## Fe4P3H3O15 (C2/c, 100 atoms per cell, diffraction)
Experimental results
volume of the conventional unit cell: 1050 Å³

## NiSe (B8_1, P63/mmc, Z = 2)
Experimental results
volume of the conventional unit cell: 62 Å³

## TmPo (Fm-3m, Z = 4, diffraction)
Experimental results
volume of the conventional unit cell: 245 Å³

## Cu2As (P4/nmm, 6 atoms per cell)
Experimental results
volume of the conventional unit cell: 85 Å³

## Na6MnSe4 (P63mc, Z = 2)
Experimental results
volume of the conventional unit cell: 558 Å³

## ZrFe2 (Fd-3m, Z = 8, polycrystal, X-ray diffraction at room temperature)
Experimental results
volume of the conventional unit cell: 352 Å³

## MgSiO3 (P21/c, Z = 8, diffraction)
Experimental results
volume of the conventional unit cell: 417 Å³

## CsH (NaCl type (B1), Fm-3m, 8 atoms per cell)
Experimental results
volume of the conventional unit cell: 260 Å³